tetragonal RhSn$_{2}$ (space group I4/mcm, No. 140) by HSE -> calculated band gap 0.0 eV [measured: band gap = 0 eV (C16, a metal, no gap)]
orthorhombic SrB$_{4}$O$_{7}$ (space group Pmn2$_{1}$, No. 31) by HSE -> calculated band gap 9.3 eV [measured: optical gap = 10.33 eV (orthorhombic Pmn21, optical absorption edge)]
Tl4MnIn3S8 (space group R-3m) by r²SCAN -> calculated band gap 0.0 eV
K5TaO4 (space group P4/nbm) by r²SCAN -> calculated band gap 0.0 eV